Li<sub>4</sub>As<sub>2</sub>O<sub>7</sub> in C2 was studied in DFT-r2SCAN, where its density equals 2.87 g/cm³, its energy above competing phases equals 34 meV/atom and its cohesive energy equals 4.37 eV/atom.

the zirconium titanium sulfide Zr<sub>5</sub>Ti<sub>9</sub>S<sub>28</sub> in P2/m was studied in derived from perturbation theory for the dielectric response (r2SCAN), where its largest principal Born charge of Zr equals 9.64 e and its largest principal refractive index equals 3.86.

Within DFT-HSE06, Hf2N2Te in I4/mmm is found to have a calculated least direct gap of 1.82 eV.

Within DFT-PBEsol, the scandium aluminum nitride ScAlN<sub>2</sub> in R-3m (remark: without LO-TO splitting) is found to have a highest zone-center phonon of 681 cm-1.

Within DFT-r2SCAN, the potassium magnesium chloride K<sub>2</sub>MgCl<sub>4</sub> in I4/mmm is found to have an electronic permittivity by r2SCAN of 2.45.

Ti<sub>2</sub>N<sub>2</sub>IBr in Pmmn was studied in DFT-HSE06, where its calculated band gap equals 0.00 eV.

TiPd3Zn2H in P4/mmm was studied in PBEsol with the coupling to phonons, where its Sommerfeld coefficient γ equals 9.17 mJ/(mol K²).

the lanthanum germanide LaGe<sub>2</sub> in Fd-3m was studied in DFT-PBE, where its magnetic moment equals 0.00 μB/atom.

Nb<sub>3</sub>Re<sub>3</sub>Si<sub>2</sub>B in P-6 was studied in DFT-r2SCAN, where its calculated band gap equals 0.00 eV.

Mn2FeCo in P4/mmm was studied in MEAM (force field), where its lowest optical phonon at the zone centre (negative if imaginary) equals 100.2 cm⁻¹.

the Sn<sub>3</sub>Se<sub>2</sub>Te (100) surface in Immm (film thickness 4.4 Å) was studied in DFT-HSE06, where its surface electron affinity equals 3.46 eV.

Within LAK, the (010) facet of aluminum indium gallium antimonide Al<sub>2</sub>InGa<sub>3</sub>Sb<sub>6</sub> in Cm (film thickness 6.6 Å) is found to have a surface electron affinity of 4.53 eV.

intermetallic ReOs<sub>3</sub> in P6<sub>3</sub>/mmc was studied in DFT-r2SCAN, where its density equals 22.20 g/cm³, its energy above competing phases equals -26 meV/atom, its cohesive energy equals 8.07 eV/atom and its states at Fermi level equals 0.55 per eV per atom.

Within DFT-r2SCAN, zinc-blende GaP in F-43m (at 1 GPa) is found to have a volume of 20.3 Å³/atom. In the lab, GaP (F-43m) at ambient pressure shows a volume of 20.24 Å³/atom (diffraction).

the L10 NiPt (110) surface in P4/mmm (film thickness 17.1 Å) was studied in vdW-DF-cx, where its work function equals 5.14 eV.

Within DFT-PBE, the barium titanium sulfide Ba<sub>3</sub>TiS<sub>5</sub> in I4/mcm is found to have a density of 4.08 g/cm³, an energy above competing phases of 1 meV/atom and a cohesive energy of 4.83 eV/atom.

Within DFT-r2SCAN, RbNbF6 in R-3 is found to have a volume of 16.2 Å³/atom.

Within DFT-PBEsol, Ruddlesden-Popper Sr<sub>2</sub>TiO<sub>4</sub> in I4/mmm (-1% [001] uniaxial strain) (remark: without LO-TO splitting) is found to have a highest zone-center phonon of 574 cm-1. Experimentally, unstrained Sr2TiO4 (I4/mmm) has a highest zone-centre phonon of 578 cm⁻¹ (powder, Raman).

the sodium molybdenum oxide NaMo<sub>4</sub>O<sub>6</sub> in P4/mbm was studied in DFT-r2SCAN, where its volume equals 11.8 Å³/atom.

Within DFT (LDA), CsRbTl<sub>2</sub>BrCl<sub>5</sub> in Imm2 is found to have a calculated band gap of 0.60 eV.

Within DFT-HSE06, double perovskite Sr<sub>2</sub>YRuO<sub>6</sub> is found to have a formation energy of -2.54 eV/atom.

the barium tantalum molybdenum oxide Ba<sub>2</sub>TaMoO<sub>6</sub> in Cmmm was studied in DFT-r2SCAN, where its formation energy equals -2.97 eV/atom.

the cesium sodium silver antimonide CsNa<sub>2</sub>Ag<sub>3</sub>Sb<sub>2</sub> in R-3m (temperature: 300) was studied in Boltzmann equation in PET-MAD, on a structure that the potential relaxed and DFT didn't, where its share of the lattice thermal conductivity that is tunnelling between modes at 300 K by the Boltzmann equation in a learned potential equals 18 %, its share of the heat-carrying phonons' scattering that is by four-phonon collisions at 300 K by the Boltzmann equation in a learned potential equals 15 % and its free path beyond which half of the heat is carried at 300 K by the Boltzmann equation in a learned potential equals 8.6 nm.

Within HSE06+D3, Lu<sub>2</sub>SiBr<sub>2</sub> in P-3m1 is found to have a volume of 26.3 Å³/atom.

the zinc iron indium oxide Zn<sub>2</sub>FeInO<sub>5</sub> in P6<sub>3</sub>/mmc was studied in r2SCAN+U, by a search for non-collinear orders, where its net moment with spins free to turn equals 0.00 μB per formula unit.

BeCO<sub>3</sub> in P4<sub>1</sub>22 was studied in DFT-HSE06, where its calculated band gap equals 8.10 eV.

Within DFT-r2SCAN, the sodium tin oxide Na<sub>2</sub>Sn<sub>2</sub>O<sub>3</sub> in Pmn2<sub>1</sub> is found to have a formation energy of -1.54 eV/atom.

the system SnHBr(CH<sub>3</sub>)<sub>2</sub> was studied in PBE-D3, where its lattice energy equals 77.9 kJ/mol and its molar volume equals 82.0 cm³/mol.

the titanium aluminum nitride Ti<sub>2</sub>AlN in P6<sub>3</sub>/mmc ((0001) biaxial strain, ε = +1%) was studied in DFT-r2SCAN, where its resistivity at 300 K equals 18.2 μΩ cm. In experiments on unstrained Ti2AlN (P63/mmc), the resistivity is 25 μΩ cm (ceramic).

Ti<sub>2</sub>CGe MAX phase (at 6 GPa) was studied in DFT-PBEsol, where its calculated band gap equals 0.00 eV. In the lab, Ti2CGe (P63/mmc) at ambient pressure shows a band gap of 0 eV (a metal, no gap).

U<sub>2</sub>B<sub>2</sub>C in I4/mmm was studied in DFT-r2SCAN, where its largest atomic moment equals 1.25 μB, its magnetisation equals 0.00 T, its size of the spin polarisation at Fermi level equals 0.0 % and its lead of parallel spins over the best other order equals -47.6 meV per magnetic atom.

CrVO4-type InPO<sub>4</sub> was studied in DFT-r2SCAN, where its electronic permittivity by r2SCAN equals 3.05.